Simulation summary

Compound & Symmetry & Case & Functional & Volume per atom [Å³/atom] & expt. \\
\hline
GdIrSi$_{3}$ & I4mm, no. 107 & - & PET-OMat-S (machine-learned potential) & 17.4 & - \\
V$_{2}$W$_{3}$Sn & P4/nmm, no. 129 & - & r²SCAN & 16.8 & - \\
MgAl2GeN4 & I-42m & - & r²SCAN & 11.0 & - \\
FrLiLa$_{2}$O$_{4}$ & Cmcm, no. 63 & - & r²SCAN & 18.1 & - \\
CaNiH$_{3}$ & Pm$\bar{3}$m, no. 221 & - & revTPSS & 8.7 & volume 8.96 Å³/atom (diffraction) \\
K$_{2}$Cu$_{2}$HgBr$_{6}$ & C2/m, no. 12 & - & r2SCAN+rVV10 & 29.8 & - \\
Ba3As4O12 & Im-3m & - & r²SCAN & 12.5 & - \\
C$_{6}$H$_{8}$N$_{2}$O$_{2}$ & P2$_{1}$/c, no. 14 & under 4 GPa & rVV10 & 7.3 & C6H8N2O2 (P21/c) at ambient pressure: volume 8.64 Å³/atom (173 K, diffraction) \\
NbS$_{2}$I$_{2}$ & C2/m, no. 12 & - & r2SCAN+rVV10 & 29.0 & - \\
Cs3MnH5 & I4/mcm & - & r²SCAN & 24.2 & - \\
Ba$_{2}$SnTe$_{3}$ & C2/c, no. 15 & - & MACE-MPA-0 (machine-learned potential) & 41.3 & - \\
WNi$_{6}$Zn & P4/mmm, no. 123 & - & r2SCAN+rVV10 & 11.2 & - \\
C4H10N12O8 & C2/c & at 6 GPa & rVV10 & 8.2 & C4H10N12O8 (C2/c) at ambient pressure: volume 10.27 Å³/atom (296 K, diffraction) \\
VOsSb & F$\bar{4}$3m, no. 216 & - & GGA-PBEsol & 18.2 & - \\
Ca$_{2}$La$_{2}$O$_{5}$ & C2/m, no. 12 & - & r²SCAN & 15.6 & - \\
Ga2AlB3 & P-3 & - & r²SCAN & 11.9 & - \\